Within r²SCAN, CaFe4Al8 (space group I4/mmm) is found to have a largest atomic moment of 2.13 μB, a magnetisation of 0.48 T, a size of the spin polarisation at Fermi level of 35 % and a lead of parallel spins over the best other order of 26 meV per magnetic atom. In experiments on CaFe4Al8 (I4/mmm), the ordered moment is 0.714 μB (for Fe, 4 K, neutron powder diffraction).